Calculated properties

Formula, Space group, System, experimental value, Method, Result
KSc(SeO3)2, Pnma, -, "optical gap = 5.4 eV (298 K, UV-vis diffuse reflectance)", DFT-HSE06, calculated energy band gap 5.37 eV
K2NaPuBr6, "P21/c, No. 14", -, -, r²SCAN+U, hull distance 15 meV atom⁻¹; volumetric mass density 4.01 g cm⁻³
SrPdCuSb2, I-4m2, -, -, DFT-r2SCAN, Pd 4d orbital occupancy per atom 9.5; EF-referenced center of mass of the occupied Pd 4d partial DOS -3.32 eV; Cu 3d orbital occupancy per atom 9.8; EF-referenced center of mass of the occupied Cu 3d partial DOS -3.20 eV; Sb 5s orbital occupancy per atom 1.7; EF-referenced center of mass of the occupied Sb 5s partial DOS -10.00 eV
PbBrI, "R-3m, No. 166", under biaxial strain of -2% in the (0001) plane, -, PET-OMAD-S+D3(BJ) (machine-learned potential), lowest optical phonon frequency at Γ (imaginary shown as negative) 19.06 cm⁻¹